Computed values

According to r2SCAN meta-GGA, the Li-Mg-In compound LiMg2In3 (Pmma, #51) has a width of the photon-energy interval showing hyperbolic behaviour of 0.00 eV, a C* of 1, a L* colour parameter of 92, an a* value of 1, a b* of 1 and a lowest principal plasma energy of 6.35 eV. According to a calculation of effective masses (r2SCAN on HSE06's structure, without spin-orbit coupling), MgGeO3 (R-3c, #167) has a mean hole effective mass mh* of 1.92 m0, a conduction-band density of states effective mass of 0.39 m0, a smallest principal value of the conduction-band effective mass tensor of 0.34 m0, an electron effective mass in the heaviest direction of 0.43 m0, an energy of the next band above the CBM at the same k-point, relative to the CBM of 3.88 eV and a valence-band DOS effective mass of 6.32 m0. At the PET-OMAD-S (machine-learned potential) level, Li4HI3 (Pm-3m, #221) shows a heat of formation of -0.95 eV/atom. According to r2SCAN meta-GGA, TaSCl (R3m, #160) has an atomic volume of 20.9 Å³/atom. At the r2SCAN+rVV10, from the optical spectrum level, sodium barium nitride (NaBa2N) (P-3m1, #164) shows a plasma frequency ωp of the free electrons of 2.78 eV. At the r2SCAN meta-GGA level, the Ag-Al compound AgAl3 (I4/mmm, #139) shows a DOS within ~0.2 eV of EF of 0.321 states/eV per atom, an average Fermi velocity of 13.41 10⁵ m/s, an isotropic shear modulus μ (Hill approximation) of 29.87 GPa, a Young's modulus E in the Hill approximation of 81.02 GPa, a C11 of 167.3 GPa and a C12 of 63.00 GPa. At the r2SCAN meta-GGA level, AlAcO3 (Pm-3m) shows a compression modulus of 203 GPa. At the r2SCAN meta-GGA level, BaSnGe3O9 (P-6c2) shows a theoretical Eg of 3.71 eV. Measurements on YB2 (P6/mmm) find a resistivity of 39 μΩ cm (single crystal, in the basal plane, 293 K) and a resistivity of 39 μΩ cm (300 K). According to r2SCAN meta-GGA, AlB2-type YB2 has a phonon contribution to the basal-plane electrical resistivity at 300 K of 14.18 μΩ cm, a phonon contribution to the c-axis resistivity at 300 K of 15.70 μΩ cm, a λe-ph of 0.415 and an electronic MFP λe (T = 300 K) of 9.719 nm. At the r2SCAN meta-GGA level, RbInTe2 (I4/mcm) shows a theoretical Eg of 1.48 eV. According to VASP (PBEsol), Nb-doped (10^19.4 cm⁻³) MoTe2 alloyed with 15% MoSe2 and grown at 675 °C with an anion share of 0.1 (remark: in holes, at the solubility limit) has a doping limit in cm⁻³ (log10) of 21.02. According to DFT (PBEsol), Al4AsP3 (P-4m2, #115) has a speed of sound (shear waves, polycrystal) of 4.030 km s⁻¹ and a Debye temperature (elastic) of 483.8 K. According to r2SCAN meta-GGA, lutetium yttrium tungsten oxide (LuYWO6) (P-1, #2) has a heat of formation of -3.23 eV/atom. Measurements on unstrained PtAl2 (Fm-3m) find a volume of 17.20 Å³/atom (diffraction). At the PET-OMAD-S (machine-learned potential) level, fluorite-type PtAl2 (Fm-3m) (+3% biaxial strain in the (110) plane) shows an atomic volume of 17.4 Å³/atom. According to DFT (PBE), pyrite-type RhTe2 has a heat of formation of -0.39 eV/atom. According to r2SCAN+rVV10, YCCl (C2/m) has an E_exfol of 13.5 meV Å⁻². According to RPBE, Sn2GeSi (P-4m2, #115) has a lowest q = 0 optical phonon frequency ν_opt (minus sign if imaginary) of 60.83 cm⁻¹. At the r2SCAN meta-GGA level, CaCuN (Pmmm) shows a density of 4.28 g/cm^3 and an E_hull (compound itself excluded from the hull) of 26 meV per atom. According to DFT (PBE), the Nb-W compound NbW3 (Pm-3m, #221) has a lowest q = 0 optical phonon frequency ν_opt (minus sign if imaginary) of 98.41 cm⁻¹. According to r2SCAN+rVV10, from the optical spectrum, HfGeSe (P4/nmm, #129) has a plasma frequency ωp of the free electrons of 2.76 eV. According to PET-OMAD, quasi-harmonic to first order (on a structure that the potential relaxed and DFT didn't), scandium arsenide (ScAs) (Fm-3m, #225) has an average linear thermal expansion coefficient at 300 K (machine-learning potential) of 12.2 ×10⁻⁶ K⁻¹, a MLIP-predicted mean CLTE, 300 K to 1000 K of 12.9 ×10⁻⁶ K⁻¹, an average Grüneisen parameter at 300 K from a machine-learning potential of 1.59, an axial thermal expansivity along a at T = 300 K using a machine-learned force field of 12.2 ×10⁻⁶ K⁻¹, a b-axis CTE at 300 K (ML potential) of 12.2 ×10⁻⁶ K⁻¹ and a thermal expansion coefficient along the c axis at 300 K from a machine-learned potential of 12.2 ×10⁻⁶ K⁻¹. At the DFT (PBEsol) level, Li2CGe (P63/mmc, #194) shows a compression modulus of 50 GPa. At the r2SCAN meta-GGA level, lithium copper telluride (LiCu3Te2) (R-3m, #166) shows a net magnetization of 0.00 Bohr magnetons per atom. According to r2SCAN+D4, lithium gold chloride (LiAuCl2) (P63/mmc, #194) has a heat of formation of -1.20 eV/atom.